| Compound | Space group | Theory | Remark | Result | expt. |
|---|---|---|---|---|---|
| orthorhombic lanthanum tantalate | - | DFT-HSE06 | - | calculated minimum direct band gap 5.19 eV; calculated band gap including spin-orbit coupling 4.99 eV; mass per unit volume 7.76 g/cm^3; energy above the lowest-energy combination of other phases 7 meV/atom | - |
| antiferrodistortive STO | - | DFT-HSE06 | - | calculated minimum direct band gap 3.44 eV; calculated band gap including spin-orbit coupling 3.43 eV | band gap 3.26 eV (perovskite, single crystal, 3 K, optical absorption), band gap 3.25 eV (perovskite, single crystal, 8 K, time-gated photoluminescence) |
| C11H15N3O3S | P-1 | DFT-HSE06 | - | calculated minimum direct band gap 4.24 eV; calculated band gap including spin-orbit coupling 4.06 eV | - |
| KCo2Se2 | I4/mmm | GW (G0W0 from r²SCAN) | - | calculated minimum direct band gap 0.66 eV; calculated band gap including spin-orbit coupling 0.58 eV; Z_VBM 0.58; quasiparticle residue at the bottom of the conduction band 0.65 | - |
| Na2ZnSi2O6 | Fdd2, #43 | GW (G0W0 from r²SCAN) | - | calculated minimum direct band gap 7.52 eV; Z_VBM 0.80; quasiparticle residue at the bottom of the conduction band 0.87; calculated band gap including spin-orbit coupling 7.47 eV; calculated spin-orbit-corrected direct band-gap energy 7.52 eV | - |
| K3Tl3NiBr8 | R-3m, #166 | DFT-HSE06 | - | calculated minimum direct band gap 3.21 eV; calculated band gap including spin-orbit coupling 3.06 eV | - |
| KPrSiS4 | P21, #4 | DFT-HSE06 | 4f levels left out | calculated minimum direct band gap 3.72 eV; calculated band gap including spin-orbit coupling 3.64 eV | - |
| BeGaAlO4 | Pnma | DFT-HSE06 | - | calculated minimum direct band gap 6.51 eV | - |